First-principles data

[r2SCAN, harmonic] ScC (Pmmn, #59): upper-to-lower edge frequency ratio of the lowest phonon band gap (r2SCAN, 1 if no gap) = 1.4, r2SCAN-calculated energy of zero-point motion = 70.2 meV atom⁻¹, DFT (r2SCAN) vibrational entropy at T = 298 K = 32.6 J/(mol K)
[r2SCAN meta-GGA] Fe4NiAl5 (Pmmm, #47): energy above the ground-state hull = 46 meV atom⁻¹, E_coh per atom = 4.42 eV per atom, electronic density of states at the Fermi level N(E_F) = 0.50 per eV per atom, bare Sommerfeld coefficient = 11.7 mJ/(mol K²), ρ_calc = 5.57 g/cm³
[r2SCAN meta-GGA] NaZnSb (P4/nmm, #129): energy above the ground-state hull = 9 meV atom⁻¹, E_coh per atom = 2.11 eV per atom, electronic density of states at the Fermi level N(E_F) = 0.08 per eV per atom, bare Sommerfeld coefficient = 0.57 mJ/(mol K²), ρ_calc = 4.80 g/cm³, ΔH_f (incl. SOC) = -0.410 eV per atom
[r2SCAN+rVV10] Rb3Ce2PaSe6 (C2/m): energy above the ground-state hull = 18 meV atom⁻¹, E_coh per atom = 4.70 eV per atom, electronic density of states at the Fermi level N(E_F) = 0.54 per eV per atom, bare Sommerfeld coefficient = 15.4 mJ/(mol K²), ρ_calc = 5.28 g/cm³, ΔH_f (incl. SOC) = -1.845 eV per atom
[r2SCAN meta-GGA] NiPt6Al (Fmmm): energy above the ground-state hull = 75 meV atom⁻¹, E_coh per atom = 5.63 eV per atom, electronic density of states at the Fermi level N(E_F) = 0.79 per eV per atom, bare Sommerfeld coefficient = 14.96 mJ/(mol K²), ρ_calc = 17.89 g/cm³, ΔH_f (incl. SOC) = -0.326 eV per atom
[DFT (PBEsol)] MgScNO (P4/mmm, #123): entropy S at T = 298.15 K = 61.60 J/(mol K)
[r2SCAN+U] CaTi2O4 (Cmcm, #63): entropy of lattice vibrations at 50 K = 2.8 J/(mol K), entropy of lattice vibrations at 100 K = 18.9 J/(mol K), entropy of lattice vibrations at 200 K = 69.3 J/(mol K), entropy of lattice vibrations at 298 K = 117.6 J/(mol K), entropy of lattice vibrations at 600 K = 223.3 J/(mol K), entropy of lattice vibrations at 1000 K = 308.7 J/(mol K)
[r2SCAN+rVV10] Y4GeTe2Se (P2/m, #10): energy above the ground-state hull = 0.0 meV atom⁻¹, E_coh per atom = 5.31 eV per atom, electronic density of states at the Fermi level N(E_F) = 0.35 per eV per atom, bare Sommerfeld coefficient = 6.56 mJ/(mol K²), ρ_calc = 5.91 g/cm³, ΔH_f (incl. SOC) = -1.663 eV per atom
[PET-MAD, harmonic, at constant volume, on a structure that the potential relaxed and DFT didn't] Sn4As2Se (R-3m, #166): harmonic heat capacity at 298 K by a learned potential = 170.8 J/(mol K)
[r2SCAN+rVV10] a-Se52As31Te17 (remark: a learned potential made the glass): vibrational entropy at room temperature = 5.29 k_B per atom, zero-point energy per atom = 24.0 meV atom⁻¹
[r2SCAN meta-GGA] Mn3GaVSe8 (R3m, #160): energy above the ground-state hull = 39 meV atom⁻¹, E_coh per atom = 3.63 eV per atom, electronic density of states at the Fermi level N(E_F) = 0.40 per eV per atom, bare Sommerfeld coefficient = 12.2 mJ/(mol K²), ρ_calc = 5.25 g/cm³
[PBEsol+DMFT] Co2C (Pbcn, #60): linear specific heat coefficient γ = 11.445 mJ/(mol K²)
[PBEsol+DMFT] lacunar spinel V4GeSe8, (001) surface, 10.0 Å slab: linear specific heat coefficient γ = 103.25 mJ/(mol K²)
[DFT (PBEsol)] TiOsTe (F-43m, #216): lowest zone-center optical phonon frequency (negative if imaginary) = 194.7 cm^-1, average linear thermal expansion coefficient at room temperature = 6.739 ×10⁻⁶ K⁻¹, average Grüneisen parameter at room temperature = 1.753, C_P(T = 300 K) = 70.47 J/(mol K), entropy S at T = 298.15 K = 93.15 J/(mol K)
[PBEsol+DMFT] Co2Pt2PdNi (P4mm, #99), biaxially strained by +0.75% in the (001) plane: linear specific heat coefficient γ = 113.04 mJ/(mol K²)
[r2SCAN meta-GGA] BaPd2P2 (P4/mmm, #123): entropy of lattice vibrations at 50 K = 28.5 J/(mol K), entropy of lattice vibrations at 100 K = 74.0 J/(mol K), entropy of lattice vibrations at 200 K = 141.5 J/(mol K), entropy of lattice vibrations at 298 K = 187.0 J/(mol K), entropy of lattice vibrations at 600 K = 271.5 J/(mol K), entropy of lattice vibrations at 1000 K = 334.5 J/(mol K)
[r2SCAN meta-GGA] ScRe2 (P6_3/mmc, #194): energy above the ground-state hull = 0.0 meV atom⁻¹, E_coh per atom = 6.75 eV per atom, electronic density of states at the Fermi level N(E_F) = 0.66 per eV per atom, bare Sommerfeld coefficient = 4.65 mJ/(mol K²), ρ_calc = 13.48 g/cm³, ΔH_f (incl. SOC) = -0.382 eV per atom
[r2SCAN, harmonic] Y3Te2Se2 (C2/m, #12), element: Y: upper-to-lower edge frequency ratio of the lowest phonon band gap (r2SCAN, 1 if no gap) = 1, r2SCAN-calculated energy of zero-point motion = 23.6 meV atom⁻¹, DFT (r2SCAN) vibrational entropy at T = 298 K = 276.5 J/(mol K), Y phonon band center from r2SCAN = 131 cm^-1, mean force constant of Y (r2SCAN) = 101 N/m, single-axis r.m.s. atomic displacement √⟨u²⟩ of Y at T = 0 K (r2SCAN meta-GGA) = 0.0414 angstrom
[PBEsol+DMFT] TiCo5 (F-43m, #216): linear specific heat coefficient γ = 89.16 mJ/(mol K²)
[PBEsol+DMFT] TaWNi (Ima2): linear specific heat coefficient γ = 5.310 mJ/(mol K²)
[PBEsol+DMFT] Ni4Sn3Sb (Cm, #8): linear specific heat coefficient γ = 10.768 mJ/(mol K²)
[r2SCAN meta-GGA] Ni12CuSn3 (P4/mmm, #123): energy above the ground-state hull = 36 meV atom⁻¹, E_coh per atom = 4.41 eV per atom, electronic density of states at the Fermi level N(E_F) = 0.79 per eV per atom, bare Sommerfeld coefficient = 29.8 mJ/(mol K²), ρ_calc = 9.63 g/cm³, ΔH_f (incl. SOC) = -0.064 eV per atom
[r2SCAN meta-GGA] V2Co3Al (Cmmm, #65): energy above the ground-state hull = 55 meV atom⁻¹, E_coh per atom = 4.81 eV per atom, electronic density of states at the Fermi level N(E_F) = 0.46 per eV per atom, bare Sommerfeld coefficient = 6.54 mJ/(mol K²), ρ_calc = 7.14 g/cm³
[DFT (PBEsol)] InTe (Immm, #71): average linear thermal expansion coefficient at room temperature = 22.24 ×10⁻⁶ K⁻¹, average Grüneisen parameter at room temperature = 2.378, C_P(T = 300 K) = 51.44 J/(mol K), entropy S at T = 298.15 K = 99.38 J/(mol K) [experiment: InTe (I4/mcm): heat capacity = 50.68 J/(mol K) (298.15 K, adiabatic calorimetry), standard entropy = 102 J/(mol K) (298.15 K, adiabatic calorimetry)]
[PBEsol+DMFT] HfNbO4 (C2/m), on the lattice of HfVO4: linear specific heat coefficient γ = 1.740 mJ/(mol K²)
[r2SCAN meta-GGA] Pd8Bi4Se (Pmm2): energy above the ground-state hull = 95 meV atom⁻¹, E_coh per atom = 3.62 eV per atom, electronic density of states at the Fermi level N(E_F) = 0.64 per eV per atom, bare Sommerfeld coefficient = 19.5 mJ/(mol K²), ρ_calc = 11.63 g/cm³, ΔH_f (incl. SOC) = -0.148 eV per atom
[r2SCAN meta-GGA] TiAgAuIn (I-4m2, #119): energy above the ground-state hull = 93 meV atom⁻¹, E_coh per atom = 3.54 eV per atom, electronic density of states at the Fermi level N(E_F) = 0.42 per eV per atom, bare Sommerfeld coefficient = 3.92 mJ/(mol K²), ρ_calc = 10.74 g/cm³, ΔH_f (incl. SOC) = -0.214 eV per atom
[r2SCAN meta-GGA] Ag3Zn3Al2 (C2/m): energy above the ground-state hull = 58 meV atom⁻¹, E_coh per atom = 2.51 eV per atom, electronic density of states at the Fermi level N(E_F) = 0.23 per eV per atom, bare Sommerfeld coefficient = 4.24 mJ/(mol K²), ρ_calc = 7.47 g/cm³
[PET-OMAD-S (machine-learned potential)] BeCuAlSe3 (Cm, #8): lowest zone-center optical phonon frequency (negative if imaginary) = 69.41 cm^-1, average linear thermal expansion coefficient at room temperature = 7.196 ×10⁻⁶ K⁻¹, average Grüneisen parameter at room temperature = 0.826, C_P(T = 300 K) = 132.96 J/(mol K), entropy S at T = 298.15 K = 181.32 J/(mol K)
[r2SCAN, harmonic, at constant volume] BaY2O4 (Pnma), element: Ba: molar heat capacity at constant volume at 298 K (harmonic, r²SCAN) = 147.7 J/(mol K)
[r2SCAN+rVV10] a-SiO2-La2O3-SrO (molar ratio 78.5:10.5:11) (remark: a learned potential made the glass): vibrational entropy at room temperature = 2.07 k_B per atom, zero-point energy per atom = 90.9 meV atom⁻¹
[r2SCAN meta-GGA] Mn2Fe7 (P-3m1, #164): energy above the ground-state hull = 104 meV atom⁻¹, E_coh per atom = 4.24 eV per atom, electronic density of states at the Fermi level N(E_F) = 0.77 per eV per atom, bare Sommerfeld coefficient = 16.47 mJ/(mol K²), ρ_calc = 7.39 g/cm³